We ran HSE06 on Li₂PdSb₂ (P2₁/c) and found that its theoretical bandgap is 0.41 eV. When VFeSb (F-43m) is calculated with GW (G0W0 from PBE), the theoretical bandgap is 0.46 eV. When NaBaIrH6 (F-43m) is calculated with GW (G0W0 from r2SCAN), the theoretical bandgap is 5.23 eV. We ran GW (G0W0 from PBE) on ScBiO3 (P63/mmc) and found that its theoretical bandgap is 2.97 eV. When half-Heusler yttrium platinum antimonide is calculated with LDA, the theoretical bandgap is 0.43 eV. In the lab, YPtSb (F-43m) shows a band gap of 0.16 eV (high-temperature resistivity). When Cu₃AgBr₄ (Pm-3m) is calculated with BLYP, the theoretical bandgap is 0.44 eV. When TiGeO₄ (P2/c) is calculated with HSE06, the theoretical bandgap is 3.94 eV. We ran HSE06 on LuGaO3 (R-3) and found that its theoretical bandgap is 5.59 eV. We ran HSE06 on Bi₂MnS₄ (C2/m) and found that its theoretical bandgap is 1.83 eV. We ran HSE06 on Sb₂IBrF₄ (Pm) and found that its theoretical bandgap is 4.01 eV. When fluorite calcium fluoride is calculated with PBE0@PBE, the theoretical bandgap is 10.29 eV. Experimentally, CaF2 (Fm-3m) has an optical gap of 11.11 eV (single crystal, synchrotron normal-incidence reflectance). We ran HSE06 on Ca₂MgBr₆ (P-31m) and found that its theoretical bandgap is 5.52 eV. We ran HSE06 on MgBeSe₂ (P3m1) and found that its theoretical bandgap is 3.68 eV. When RbAsO₂ (rubidium metaarsenite) (Pbcm) is calculated with r2SCAN+rVV10, the theoretical bandgap is 4.22 eV. We ran r2SCAN on LuTiO₃ perovskite and found that its theoretical bandgap is 0.16 eV. We ran DD-r2SCANH with spin-orbit coupling on LuAgSe₂ (R3m) and found that its theoretical bandgap is 2.27 eV.